When a-SiN (atomic ratio Si:N = 60:40, 2.742 g/cc) is calculated with r²SCAN+rVV10 (remark: a learned potential made the glass), the harmonic heat capacity (500 K) is 0.914 J/(g K) and the harmonic heat capacity (600 K) is 0.965 J/(g K).
We ran r²SCAN+rVV10 with HSE06 band edges on interstitial Mo in MoTe2 (P-6m2) (in the growth that favours it most) and found that its formation energy with Fermi level at valence band top (charge 0) is 4.73 eV and its formation energy with Fermi level at valence band top (charge -1) is 6.13 eV.
We ran PET-MAD-S 1.6 (machine-learned potential) on a (0001)-oriented surface of Sn₂Se₃ (R3̄c) (thickness t = 9.7 Å) and found that its surface energy is 0.10 J/m².
We ran r²SCAN+rVV10 on K2LiInBi2 (Ibam) and found that its calculated least direct gap is 0.45 eV and its calculated band gap with spin-orbit coupling is 0.00 eV.
We ran r²SCAN on ScOs₃B₄ (Cmcm) and found that its interband ε2 (3 eV) is 17 and its interband ε2 (5 eV) is 15.
When Sc₃Rh₂PdGa₃ (P6̄2m) is calculated with r²SCAN, the electrons per atom (filled shells, Ga 4s) is 1.2, the band centre from the Fermi level (filled shells, Ga 4s) is -6.66 eV, the electrons per atom (filled shells, Ga 4p) is 2.3 and the band centre from the Fermi level (filled shells, Ga 4p) is -2.81 eV.
We ran r²SCAN shifted to the HSE06 gap on HoAl₃C₃ (P6₃/mmc) (remark: 4f levels left out) and found that its calculated onset above band gap is 1.18 eV, its onset of direct absorption at 10 per μm is 2.07 eV, its direct absorption at 589 nm is 13 per μm and its efficiency of an ideal solar cell 0.5 μm thick by direct absorption is 5.3 %.
When Y2HfNbN4 (P2/m) is calculated with r²SCAN, the states at Fermi level with spin-orbit coupling is 0.32 per eV per atom and the cohesive energy with spin-orbit coupling is 6.72 eV/atom.
When NbZr₂ (P6/mmm) is calculated with SevenNet-0 (machine-learned potential), the lowest optical phonon at the zone centre (negative if imaginary) is -75.30 cm⁻¹.
When RbSc3F10 (Pmma) is calculated with r²SCAN (remark: has imaginary modes; without LO-TO splitting), the top optical phonon is 597 cm⁻¹.
When KSrSiTe₃ (C2/m) is calculated with HSE, the calculated band gap is 2.79 eV.
When BaCu₂As₂ (P4/nmm) is calculated with r²SCAN, the electrons per atom (filled shells, As 4p) is 4.2 and the band centre from the Fermi level (filled shells, As 4p) is -2.99 eV.
When Ba3Ca4 (I4/mmm) is calculated with r²SCAN, the plasma frequency is 1.75 eV, the rms Fermi velocity is 2.95 ×10⁵ m/s, the resistivity times mean free path is 51.8 ×10⁻¹⁶ Ω m², the lowest plasma frequency is 1.61 eV, the highest plasma frequency is 1.99 eV and the resistivity times mean free path along best axis is 41.0 ×10⁻¹⁶ Ω m².
As measured, In0.5Al0.5P (zincblende random alloy, F-43m) has a smallest direct gap of 2.6 eV (film, low-temperature optical absorption). When CuPt-ordered InAlP₂ (ε_[0001] = -1%, uniaxial) is calculated with vdW-DF3-opt1, the calculated smallest direct gap is 1.555 eV.
When Sr2Ni5Cu12 (R-3m) is calculated with r²SCAN, the states at the Fermi level per eV per atom of its element (Sr 4d) is 0.32, the states at the Fermi level per eV per atom of its element (Ni 3d) is 0.76 and the states at the Fermi level per eV per atom of its element (Cu 3d) is 0.10.
When unstrained Sr2MnWO6 (P21/c) is measured, the volume is 12.92 Å³/atom (diffraction). When Sr2MnWO6 (P21/c) (+2.4% biaxial strain in the (100) plane) is calculated with r²SCAN+rVV10 (remark: not the ground state), the volume is 13.1 Å³ per atom.
We ran HSE on RbAlMo₂O₈ (P3̄m1) and found that its calculated band gap is 5.43 eV.
We ran HSE on vacancy-mediated Si diffusion on the Zr sublattice in monoclinic ZrO₂ (charge state -4) (remark: In earlier runs, with structures that HSE06 relaxed itself, its barrier was 4.60 eV, so r2SCAN's may not suit this or the later methods; this method missed its lab check) and found that its migration barrier (within the (0 1 -1) plane) is 4.87 eV.
We ran r²SCAN on Cd5(PO4)3Cl (P63/m) and found that its hole mass (along c) is 0.51 m_e.
We ran r²SCAN on Ni6SiS2 (I4mm) and found that its states at the Fermi level per eV per atom of its element (Ni 3d) is 0.53, its states at the Fermi level per eV per atom of its element (Si 3p) is 0.22 and its states at the Fermi level per eV per atom of its element (S 3p) is 0.33.
When amorphous Zr37La36Hf27 oxide is calculated with r²SCAN+rVV10 (remark: a learned potential made the glass), the Cahill-Pohl minimum thermal conductivity at 300 K is 0.87 W/(m K), the Cahill-Pohl minimum thermal conductivity at high temperature is 0.97 W/(m K), the longitudinal speed of sound is 5.07 km/s and the transverse speed of sound is 2.50 km/s.
When Mg₃Pd₂PtZn₃ (P6̄2m) is calculated with r²SCAN, the nearest neighbours (Mg–Pd) is 2.65 Å, the nearest neighbours (Mg–Pt) is 2.65 Å and the nearest neighbours (Pd–Zn) is 2.77 Å.
We ran r²SCAN on ZnGaON (Pmc2₁) and found that its energy above hull is 76 meV/atom, its cohesive energy is 4.06 eV/atom and its density is 5.86 g/cm³.
When Sr₂Rh (Fm3̄m) is calculated with r²SCAN, the mean Bader charge (Sr) is 1.15 e and the mean Bader charge (Rh) is -2.30 e.
We ran r²SCAN on Fe6ZnAlC2 (R-3m) and found that its bulk modulus is 162 GPa.
When MnPd4Al (Cmmm) is calculated with r²SCAN, the elastic constant (C44) is 85.8 GPa, the elastic constant (C55) is 53.5 GPa and the elastic constant (C66) is 83.2 GPa.
We ran r²SCAN on As₂S₂O₉ (P2₁/c) and found that its bulk modulus is 11 GPa.
We ran MACE-MPA-0 (machine-learned potential) on Mg₂CdZnO₄ (P4̄m2) and found that its volume is 13.3 Å³ per atom.
When a (0 0 1)-oriented surface of BaPdSi (P2₁3) (thickness t = 6.6 Å) is calculated with r²SCAN, the surface energy is 0.94 J/m².
When MgTi₅Ir₆ (Immm) is calculated with r²SCAN, the electrons per atom (filled shells, Ti 3d) is 2.8, the band centre from the Fermi level (filled shells, Ti 3d) is -3.16 eV, the electrons per atom (filled shells, Ir 5d) is 8.0 and the band centre from the Fermi level (filled shells, Ir 5d) is -3.67 eV.
We ran r²SCAN+rVV10 on Ge(BF₄)₂ (C2) and found that its electrons per atom (filled shells, Ge 4s) is 1.8, its band centre from the valence band top (filled shells, Ge 4s) is -3.18 eV, its electrons per atom (filled shells, Ge 4p) is 0.8, its band centre from the valence band top (filled shells, Ge 4p) is -3.75 eV, its electrons per atom (filled shells, B 2p) is 0.8 and its band centre from the valence band top (filled shells, B 2p) is -5.36 eV.
We ran r²SCAN+D4 on Pt₇Te₆ (R3̄m) and found that its volume is 22.5 Å³ per atom.